Simulation summary

Crystal; Symmetry; System; Theory; Remark; Calculated band gap Eg [eV]; lab value
MgH₂SO₄F₂; P2₁/c; -; HSE06+D3; -; 8.49; -
GaAs (gallium monoarsenide); -; (110)-oriented slab, ≈10-Å-thick layer; PBE; -; 0.86; -
Ba2NiH6; C2/m; -; r²SCAN; -; 1.78; -
TiPb₃O₆; P4bm; -; r²SCAN; -; 1.46; -
AgBaTeF; P4/nmm; -; r2SCAN+rVV10; -; 2.09; -
beta-cristobalite SiO2; I-42d; -; LDA; -; 5.61; SiO2 (amorphous, fused silica): band gap 9.0 eV (298 K)
CdAuZr; P6̄2m; -; r²SCAN; -; 0.00; -
AgMoF4; I41md; -; r2SCAN+U; -; 2.50; -
Li₄I₂BrCl; I4̄; -; HSE06; -; 5.49; -
NaLiHg2As2; P-3m1; -; HSE06; -; 0.00; -
gamma-molybdenum monocarbide; P6̄m2; external pressure of 5 GPa; PBEsol; -; 0.00; MoC (NaCl type, Fm-3m) at ambient pressure: band gap 0 eV (a metal, no gap)
D1a Ni₄W; -; -; r²SCAN; -; 0.00; -
GaCuGe₂N₄; I4̄; -; r²SCAN; -; 0.51; -
LiOH; P4/nmm; -; HSE06; -; 5.94; -
InAlS3; Cc; -; HSE06+D3; -; 3.41; -
AlVO₄ (aluminium orthovanadate); I4̄; -; r2SCAN+U; -; 3.85; -
Na₂BaO₄; C2/m; -; r²SCAN; -; 3.05; -
SnAl₂SrO₆; P4/mmm; -; optB88-vdW; -; 0.00; -
CsCl-type OsZr; -; -; AM05; -; 0.00; band gap 0 eV (a metal, no gap)
AlH₃ (aluminum trihydride); R3̄c; external pressure of 15 GPa; GLLB-SC; -; 5.41; AlH3 (R-3c) at ambient pressure: optical gap 3.72 eV (powder, UV-vis diffuse reflectance absorption edge)
SnAsF; F4̄3m; external pressure of 1.5 GPa; r2SCANh; doubtful: the run may have ended in a false, metastable or unconverged electronic or spin state; 0.26; -
SiGe; P6̄m2; -; r²SCAN; -; 0.55; Si0.5Ge0.5 (alloy, amorphous): optical gap 1.45 eV (film, hydrogenated a-Si,Ge:H, about 50 at.% Ge, glow discharge, Tauc plot)
Li₂NaCs₂I₅; C2/m; -; HSE06; -; 4.99; -
rock-salt NaCl; Fm-3m; -; HSE06@PBE; -; 6.50; band gap 8.5 eV (NaCl structure, approximate value)